Calculated properties

AsK2Mg2Sb (P4mm, tetragonal) by optPBE-vdW → volume 30 Å^3/atom
Ba5SiSb2 (Pnma) by r²SCAN+rVV10 → volume 40 Å^3/atom
fluorite-type PtAl2 (Fm-3m) by EAM (force field) → volume 17 Å^3/atom; vs measured: volume = 17.20 Å³/atom (diffraction)
Sr2Al2Ge2P (C2/m) by r²SCAN → volume 24 Å^3/atom
Mn2Si (P-62m) by r²SCAN → volume 13 Å^3/atom
Ca3MoO5 (Pnma, orthorhombic) by r²SCAN → volume 14 Å^3/atom
Mo2O9SbTm (C2/c, monoclinic) by r²SCAN → volume 15 Å^3/atom
trirutile O6Ta2Zn by r²SCAN+D4 → volume 11 Å^3/atom; vs measured: O6Ta2Zn (Pbcn): volume = 11.32 Å³/atom (diffraction)